LaYCo in Cm
functional: DFT (r2SCAN)
volume dependence of the magnetic moment, ∂ln m/∂ln V: 1.41
bulk modulus under hydrostatic loading: 37.1 GPa

Zr3Ni4Ge4 in Immm
functional: DFT (r2SCAN)
unscreened free-electron (Drude) plasma energy: 1.95 eV
minimum unscreened ħω_p over polarizations: 1.07 eV
lowest plasmon energy ħω_pl: 18.39 eV
solar-weighted absorptance of an optically thick sample: 48 %
daylight transmittance of a 10 nm film: 23 %
energy width ΔE of the hyperbolic window: 0.00 eV

FrZnVP6O18 in P1
functional: r²SCAN+U
E above hull: 0.0 meV/atom
mass density: 3.34 g/cm^3
SOC-corrected formation energy: -2.435 eV atom⁻¹

W3O6(P2O7) in P21/m
functional: r²SCAN+U
mean atomic volume: 14 Å3/atom
lab value: W3O6(P2O7) (Pnma): volume 13.77 Å³/atom (diffraction)

P-3m1 HfS2(0001) on P63/mmc InSe(0001)
functional: r²SCAN+rVV10 with HSE06 band edges
valence band lineup (HfS2 measured from InSe): -0.868 eV
conduction band lineup (HfS2 measured from InSe): -0.144 eV

Zr6NiP2 in P-62m
functional: DFT (r2SCAN)
nearest-neighbour bond length d(Zr–Ni): 2.58 Å
nearest-neighbour bond length d(Zr–P): 2.80 Å

Cs3Ag2PbF9 in P-3m1
functional: DFT (r2SCAN)
heat of formation: -2.3 eV atom⁻¹

HfNb2Cr2N5 in Imm2
functional: DFT (PBEsol)
net magnetization: 0.4 μB per atom

Mg2Rh3In in Cmmm, -2.25% uniaxial deformation along [100]
functional: hybrid DFT (HSE06)
mean atomic volume: 15 Å3/atom

CaPd2Sn in P4/mmm
functional: hybrid DFT (HSE06)
lowest zone-center optical phonon frequency (negative if imaginary): 52.11 cm^-1

AgNbO3/Ba0.5Ca0.5SnO3 on Ba0.5Ca0.5SnO3(001)
functional: a dielectric-dependent hybrid + spin-orbit coupling
valence band lineup (AgNbO3 measured from Ba0.5Ca0.5SnO3): 1.266 eV
calculated energy gap of AgNbO3: 2.204 eV
calculated energy gap of Ba0.5Ca0.5SnO3: 4.005 eV

Cd4SeS3 in Pmn21
functional: r²SCAN+rVV10
net magnetization: 0.0 μB per atom

Ra2CuO2Cl in R-3m
functional: r²SCAN+rVV10
Pugh's ductility index (B/G): 3.48
longitudinal elastic wave velocity (v_l): 3.23 km/s
v_t: 1.47 km/s
mean sound speed: 1.66 km/s
Debye temp.: 165 K
κ_min: 0.38 W/(m·K)

Co7Ni8Ga in P4/mmm
functional: DFT (r2SCAN)
largest local moment: 2.01 Bohr magnetons
magnetisation μ_0M: 1.20 T
modulus of the electron spin polarization P(E_F): 65 %
ferromagnetic stabilization energy relative to the lowest competing magnetic order: 66 meV per magnetic atom

BaIrPb in P4/nmm
functional: PET-MAD-S 1.6 (machine-learned potential)
c44: 13.99 GPa
ν_VRH: 0.313
longitudinal sound speed in the polycrystalline material: 2.201 km/s
isotropic aggregate V_S: 1.148 km/s
Θ_D (elastic): 123.2 K

RbK2LiCl4 in Cmcm
functional: r²SCAN+rVV10
energy separation ΔE to the next valence band: 0.00 eV

Sr2SbCl in R-3m
functional: DFT (r2SCAN)
net magnetization: 0.0 μB per atom

Fm-3m Pd(111)/Cmc21 Ag2GeS3(100) stack
functional: r²SCAN+rVV10
shortest film–substrate distance: 2.31 Å
interface dipole potential step ΔV: 0.348 eV

Zn2SeS in P3m1, n-type carriers
functional: HSE06 + spin-orbit coupling
highest power factor normalised by the relaxation time at 300 K: 1.7 ×10¹⁰ W/(m K² s)
highest power factor normalised by the relaxation time at 600 K: 4.7 ×10¹⁰ W/(m K² s)
highest power factor normalised by the relaxation time at 900 K: 8.4 ×10¹⁰ W/(m K² s)

Mg2AuZn in Cmcm
functional: DFT (r2SCAN)
remark: metallic, and in good metals electrons carry most of the heat
Pugh's ductility index (B/G): 2.10
longitudinal elastic wave velocity (v_l): 4.09 km/s
v_t: 2.20 km/s
mean sound speed: 2.46 km/s
Debye temp.: 280 K
κ_min: 0.69 W/(m·K)

La5InSe4 in I4/m
functional: DFT (PBEsol)
remark: without LO-TO splitting
highest optical phonon frequency at Γ: 175 cm^-1

hexagonal tantalum diboride, Sb in dilute solid solution
functional: DFT (r2SCAN)
remark: it replaces Ta; with a chemical potential of -1.32 eV for the replaced atom
enthalpy of solution from the pure element: 6.35 eV

MgAgBi in F-43m
functional: r²SCAN+rVV10
net magnetization: 0.0 μB per atom

LuAuSTe in R-3m
functional: rVV10
bulk modulus: 45 GPa

Ga5N2P2Sb in R3m
functional: optB88-vdW
remark: doubtful
electronic density of states near the Fermi level (within about 0.2 eV): 0.171 states/eV per atom

YTaPt6 in P4/mmm
functional: DFT (r2SCAN)
bare plasma frequency ω_pl: 1.92 eV
square root of the mean-square Fermi velocity: 4.35 ×10⁵ m/s
ρλ: 70.7 ×10⁻¹⁶ Ω m²
minimum plasma frequency: 1.89 eV
maximum Drude plasma frequency: 1.93 eV
ρλ product along the best axis: 68.4 ×10⁻¹⁶ Ω m²

Pr3GaTe2 in C2/m
functional: hybrid DFT (HSE06)
remark: 4f levels left out
calculated bandgap: 0.0 eV

Cs2HgZn2Br6 in P-1
functional: r²SCAN+rVV10
cesium 5p occupation number per atom: 6.0
occupied Cs 5p band center relative to the valence band maximum: -7.02 eV
mercury 5d occupation number per atom: 10
occupied Hg 5d band center relative to the valence band maximum: -4.27 eV
zinc 3d occupation number per atom: 10
occupied Zn 3d band center relative to the valence band maximum: -5.87 eV

YBiTe3 in R3m
functional: r²SCAN+D4
modulus of elasticity in shear: 18 GPa
elastic modulus (E): 44 GPa

BaInF5 in P21/c
functional: r²SCAN shifted to the HSE06 gap
static refractive index n(0): 1.50
ε_∞: 2.25
real refractive index (589 nm): 1.51
birefringence in the long-wavelength limit: 0.019
birefringence (λ = 589 nm): 0.020
V-number: 84

Sr2TeSe5 in P21212
functional: r²SCAN+rVV10 shifted to the HSE06 gap
calculated absorption onset energy minus bandgap: 0.44 eV
direct absorption edge (α = 10 μm⁻¹): 1.41 eV
direct-transition absorption coefficient α(589 nm): 35 per μm
theoretical maximum power conversion efficiency of a 0.5 μm thick solar cell from direct absorption: 5.3 %

C4H12CuN8 in P-1
functional: r²SCAN+rVV10
average Cu Bader charge: 1.09 e
average C Bader charge: 0.25 e
average N Bader charge: -0.46 e
average H Bader charge: 0.13 e